Q: What volume of the unit cell has been measured for Ca4Mn3B3CO15 (P63, 52 atoms per cell, diffraction)?
A: 573 Å³.

Task: give the experimental result for PuOCl (tetragonal, P4/nmm, Z = 2).
Answer: volume of the unit cell 109 Å³

Task: give the experimental result for YBa2Cu3O6 (tetragonal, P4/mmm, Z = 1, fresh sample, oxygen content estimated from cell, X-ray diffraction).
Answer: volume of the unit cell 176 Å³

Task: give the experimental result for Pu (ε, bcc, Im-3m, 2 atoms per cell).
Answer: volume of the unit cell 48 Å³

Task: give the experimental result for Na6Sn2Se7 (C2/c, 60 atoms per cell, diffraction).
Answer: volume of the unit cell 1690 Å³

Q: What volume of the unit cell has been measured for SiO2 (C2/c, 48 atoms per cell, diffraction)?
A: 546 Å³.

Task: give the experimental result for Cs4Mn(BiCl6)2 (R-3m, hexagonal axes, Z = 3, 298 K, powder XRD).
Answer: volume of the unit cell 1840 Å³

Q: What volume of the unit cell has been measured for Ho3Rh2In4 (P-6, Z = 1, Guinier powder XRD)?
A: 197 Å³.